{"compound": "LiAgHgI4", "space_group": "I-4", "method": "r²SCAN+rVV10", "magnetization M [μ_B/atom]": 0.0}
{"compound": "AlO(OH)", "space_group": "P63mc", "method": "r²SCAN+D4", "magnetization M [μ_B/atom]": 0.0}
{"compound": "KCu₈Se₂", "space_group": "Cmmm", "method": "PBEsol", "calculated band gap Eg [eV]": 0.0}
{"compound": "cubic BAs", "space_group": "F-43m", "system": "-1.2% biaxial strain in the (001) plane", "method": "GFN1-xTB (tight binding)", "volume per atom [Å³/atom]": 13, "lab value": "unstrained BAs (F-43m): volume 13.63 Å³/atom (diffraction)"}
{"compound": "InAlS₃", "space_group": "R3̄", "method": "r²SCANh", "calculated band gap Eg [eV]": 2.7}
{"compound": "K₂PtS₂", "space_group": "Immm", "method": "r²SCAN+rVV10, averaged at 300 K", "average effective mass of holes [m_0]": 1.70}
{"compound": "350 °C-annealed GaSb with an AlSb content of 40% and zinc doping of 10^18.9 cm⁻³ (growth conditions: 440 °C, anion share 0.5, 10^−3 bar hydrogen)", "method": "HSE (33% exact exchange) defect energies in mass action", "remark": "an upper limit", "log10 of the compensating charge concentration in cm⁻³": 12}
{"compound": "BAlP2", "space_group": "P-4m2", "method": "PBEsol", "volume per atom [Å³/atom]": 16}